Simulation summary

According to r2SCAN, triclinic BCsO₈P₂Zn (No. 2) has a magnitude of C_Q(Zn) of 5.19 MHz, a highest Zn NQR frequency of 1.54 MHz, an electric field gradient V_zz at B of 0.135 ×10²¹ V/m², an electric field gradient asymmetry η at the boron nucleus of 0.55, a magnitude of C_Q(B) of 0.133 MHz and a highest B NQR frequency of 0.070 MHz.
At the r2SCAN+rVV10 level, fcc Cu(111) on top of hexagonal Nb₂GaC(0001) shows a work of separation of 4.28 J/m², a shortest interatomic distance across the interface of 2.48 Å and a work function of Cu minus that of Nb₂GaC of 0.01 eV.
According to r2SCAN, V10Si6B (P-31m) has a V 3d orbital occupancy per atom of 4.1, a vanadium 3d band centre (filled states only, Fermi level at zero) of -2.19 eV, a Si 3p orbital occupancy per atom of 3.0, a silicon 3p band centre (filled states only, Fermi level at zero) of -3.91 eV, a B 2p orbital occupancy per atom of 2.6 and a boron 2p band centre (filled states only, Fermi level at zero) of -3.35 eV.
At the r2SCAN level, the (100) facet of orthorhombic Na₃NbS₄ (No. 43) (terminated by S over a half layer of S and S, from the bulk band edges) shows an E_vac − E_VBM of 6.6 eV.
According to r2SCAN, hexagonal Mn₂MoN (No. 187) has an average DOS within approximately ±0.2 eV of the Fermi level of 0.737 states/eV per atom, a ⟨v_F⟩ of 2.701 10⁵ m/s, a spin polarization near E_F of -11.39 % and a max. atomic spin moment m_s of 2.077 μ_B.
At the r2SCAN+rVV10 level, R-3m B13C2(01-12) on Pm-3m AuZn(110) shows a work of separation of 2.80 J/m², a shortest interatomic distance across the interface of 2.02 Å and a work function of B₁₃C₂ minus that of AuZn of 0.0770 eV.
According to r2SCAN, monoclinic BaGe₃O₁₀Sc₂ (No. 11) has a B_0 of 94 GPa.
At the HSE06+SOC level, the ZnSe/Hg₀.₁₈₇₅Mg₀.₈₁₂₅S heterojunction, coherently strained to (001)-oriented ZnSe shows a conduction band step from ZnSe to Hg₀.₁₈₇₅Mg₀.₈₁₂₅S of -0.230 eV, a valence band step from Hg₀.₁₈₇₅Mg₀.₈₁₂₅S to ZnSe of 1.100 eV, a theoretical bandgap of ZnSe of 2.323 eV and a theoretical bandgap of Hg₀.₁₈₇₅Mg₀.₈₁₂₅S of 3.194 eV.
At the r2SCAN+SOC level, tetragonal FIn (No. 129) (remark: The undoped crystal's own electrons and holes change the coefficient by 10 μV/K or more up to 10²¹ per cm³ at 300 K, up to 10²¹ at 600 K and up to 10²¹ at 900 K, and the second set's often at heavier doping and lower temperature too. Those values, of which some even have their sign reversed, hang on the overlap, and on giving electrons and holes the same relaxation time. r2SCAN can close a real gap. HSE06 gives these bands no gap) shows an intrinsic Seebeck coefficient at 300 K with DOS scattering of -6 μV K⁻¹, an intrinsic Seebeck coefficient at 600 K with DOS scattering of -12 μV K⁻¹ and an intrinsic Seebeck coefficient at 900 K with DOS scattering of -17 μV K⁻¹.
At the r2SCAN level, β-N₄Si₃ shows a pressure derivative of the highest mode frequency of 4.8 cm-1/GPa, a −∂ln ν/∂ln V for the topmost phonon mode of 1.15, a γ_min for phonon modes with ω ≥ 50 cm-1 of -1.59 and an incompressibility of 255 GPa. As measured, N4Si3 (P63/m) has a bulk modulus of 259 GPa (single crystal, from elastic constants measured by Brillouin scattering).
At the r2SCAN level, V_{Cl}⁰ in orthorhombic AgClCs₂ (No. 63) (calculated in a cell of 40 atoms) shows a net magnetic moment of the simulation cell (spin only) of 1 μ_B and a max. atomic spin moment m_s of 0.028 μ_B.
According to r2SCAN, hexagonal Au₇Cu₂ (No. 189) has an average interband dielectric loss factor ε″ over the 800–2500 nm band of 33.